β-brass (CuZn) [Pm-3m] was studied in MACE-MPA-0 (machine-learned potential), where its volume equals 13.0 Å³ per atom. Experiment gives it a volume of 12.77 Å³/atom (diffraction).
Within PET-OMat-S (machine-learned potential), WNiSr2S6 [Fm-3m] is found to have a lowest optical-branch frequency at the BZ center (negative for an imaginary mode) of -135.4 cm^-1.
ScSn3Cl9 [R-3] was studied in r2SCAN+rVV10, where its frequency of the lowest-lying optic mode at the zone centre equals 30 cm^-1, its highest Γ-point phonon frequency including LO–TO splitting equals 341 cm^-1 and its smallest principal static dielectric constant equals 8.06.
cubic double perovskite lanthanum cobalt manganite was studied in PBE, where its site magnetic moment (max.) equals 2.67 μ_B, its μ0M equals 0.41 T, its abs((N_↑ − N_↓)/(N_↑ + N_↓)) at EF equals 11 % and its energy by which FM order is favored over the best competing order equals 313 meV per magnetic atom. When La2CoMnO6 (P21/c) is measured, the saturation moment per atom is 0.568 μB (powder, 5 K, vibrating-sample magnetometry at 5 T).